Calculated properties

At the DFT-PBEsol level, ScOs2 intermetallic (P6_3/mmc, hexagonal) shows a ρ_calc of 14.46 g/cm3, a ⟨dNN⟩ of 2.681 Å, a lattice constant a of 5.149 Å, a c lattice constant of 8.510 Å and an avg. NN distance at the Sc site (16 neighbors) of 3.060 Å. When ScOs2 (P63/mmc) is measured, a = 5.188, c = 8.505 Å (MgZn2 type (C14)).
According to DFT (r2SCAN), Rh4Pb5 intermetallic (Fmmm, orthorhombic) has an average volume per atom of 21.2 Å3/atom. Experimentally, it has a volume of 20.69 Å³/atom (diffraction).
At the r2SCAN+rVV10 level, Po2Ru (Pa-3, cubic) shows a total magnetic moment per atom of 0.00 Bohr magnetons per atom.
According to PET-OMat-S (machine-learned potential), FeSSe (P2/m, monoclinic) (superlattice with 1/1 periodicity) has a ΔHf of -0.40 eV/atom.